DFT results

r2SCAN+U+rVV10 gives KCo₂MnCl₈ (R3̄, #148) a volume of 23.9 Å³ per atom.
GGA-PBEsol gives Y₂OsPt₃Si₄ (P4̄m2, #115) (biaxial ε_∥ = -2.4%, (001) plane) a volume of 16.3 Å³ per atom.
r²SCAN predicts that NiRhAs (Pnma) has a volume of 13.1 Å³ per atom. When NiRhAs (P4/nmm) is measured, the volume is 12.93 Å³/atom (diffraction).
r²SCAN predicts that rhombohedral BaTiO₃ (at 15 GPa) has a volume of 11.9 Å³ per atom. When BaTiO3 (R3m) at ambient pressure is measured, the volume is 12.85 Å³/atom (diffraction).
r²SCAN predicts that Sr₂AuN (Cmcm, #63) has a volume of 23.5 Å³ per atom. Experiment gives it a volume of 23.61 Å³/atom (diffraction).
GGA-PBEsol gives Au2CdGeSe2S2 (P1) a volume of 23.7 Å³ per atom.
r2SCAN+U+rVV10 gives CrGe2F6 (C2/c) a volume of 14.1 Å³ per atom.
r²SCAN gives K3Ag2F7 (Ccce) a volume of 16.9 Å³ per atom. In experiments on K3Ag2F7 (Ccce), the volume is 17.08 Å³/atom (293 K, diffraction).
GGA-PBEsol predicts that ordered ZnSe₀.₅S₀.₅ (P4̄m2, #115) (superlattice with a 1 + 1 repeat) has a volume of 20.7 Å³ per atom.
r²SCAN gives KCuO (I4/mmm, #139) a volume of 19.5 Å³ per atom. As measured, it has a volume of 19.82 Å³/atom (diffraction).
HISS predicts that MgHg3RhNi (C2/m) has a volume of 19.9 Å³ per atom.
r²SCAN predicts that Ba₆MgAg₂ (Immm, #71) has a volume of 46.1 Å³ per atom.
r2SCAN+rVV10 predicts that C₄H₅AgN₂ (P2₁/c, #14) has a volume of 9.7 Å³ per atom. In experiments on C4H5AgN2 (P21/c), the volume is 10.67 Å³/atom (300 K, diffraction).
GGA-PBEsol gives Ca₂Ga₂O₅ (Fmmm, #69) a volume of 12.1 Å³ per atom.
HSE gives Nb₈Rh (I4/mmm, #139) a volume of 17.3 Å³ per atom.
r2SCAN+rVV10 gives Nb₂Co₃Ni₃ (C222, #21) a volume of 12.1 Å³ per atom.